Zn3HgTe4 in Amm2
functional: GGA-PBEsol
theoretical lowest direct band-gap energy E_dir: 0.506 eV

C24H40N2O4 in P-1
functional: r2SCAN+rVV10 shifted to the HSE06 gap
long-wavelength refractive index: 1.64
electronic dielectric constant: 2.69
refractive index at a wavelength of 589 nm: 1.66
optical birefringence (λ → ∞): 0.147
birefringence at 589 nm: 0.167
reciprocal dispersive power: 40

Al3NiMg3Ge2 in P-62m
functional: r²SCAN
V_zz(Mg): -0.72 ×10²¹ V/m²
magnesium electric field gradient (EFG) asymmetry parameter: 0.08
Mg NQCC (absolute value): 3.48 MHz
highest pure quadrupole resonance frequency of magnesium: 1.04 MHz
V_zz(Ni): 3.74 ×10²¹ V/m²
nickel electric field gradient (EFG) asymmetry parameter: 0.00

Al2AgCuTe4 in Ama2
functional: GGA-PBEsol
relative energy E_rel (reference: I-4 ordering): 56.78 meV per atom

GaCdCuS3 in Cm
functional: DD-r2SCANH with spin-orbit coupling
theoretical energy band gap: 1.5 eV

Al5CuNi4 in P4/mmm
functional: r²SCAN
real part of the relative permittivity at 633 nm: 5.5
ε_2 at 633 nm: 11

Sc4SiS2 in Cmcm
functional: r²SCAN
remark: metallic, and in good metals electrons carry most of the heat
B/G: 1.83
v_l: 7.01 km s⁻¹
transverse wave speed c_T: 3.94 km s⁻¹
average sound speed v_avg: 4.39 km s⁻¹
T_Debye: 487 K
glass limit of κ_lat: 1.2 W/(m·K)

Tl5Se2Br in I4/mcm
functional: r2SCAN+rVV10
average Bader volume per Tl atom: 29.0 Å³
average Bader volume per Se atom: 30.8 Å³
average Bader volume per Br atom: 33.5 Å³

LaAgPb in P63mc
functional: GGA-PBEsol
cell volume per atom: 26 Å³ per atom

Co3Sc2Si in P63/mmc
functional: r²SCAN
average second-order on-site IFC of Sc atoms: 118 N/m
average second-order on-site IFC of Co atoms: 141 N/m
average second-order on-site IFC of Si atoms: 142 N/m

V2GaBiO8 in P-3m1
functional: r²SCAN
remark: has imaginary modes; without LO-TO splitting
highest Γ-point phonon frequency: 971 cm⁻¹

In0.3125Al0.6875P/Zn0.25Mg0.75S0.875Te0.125 heterojunction, (110) orientation, at the in-plane lattice constant of Ge
functional: HSE06+SOC
remark: this method failed a lab check: barrier for electrons
conduction band step from In0.3125Al0.6875P to Zn0.25Mg0.75S0.875Te0.125: 0.224 eV

MgCsI3 in P63/mmc
functional: r2SCAN+rVV10
m_h* (ab plane): 0.89 m₀
hole mass parallel to the c-axis: 1.6 m₀

Cs10MnGa9O20(OH)4 in P1
functional: r²SCAN
r2SCAN electronic dielectric constant: 3.15

SrCe2ZnN4 in Cmcm
functional: r²SCAN
m_e* along a: 4.8 m₀
effective mass of electrons along the crystallographic b axis: 18 m₀
conduction-band effective mass along c: 31 m₀

rock salt ZnO, biaxially strained by -0.75% in the (110) plane
functional: PET-OMAD-S (machine-learned potential)
cell volume per atom: 10 Å³ per atom
expt.: unstrained ZnO (P63mc): volume 11.90 Å³/atom (293 K, diffraction)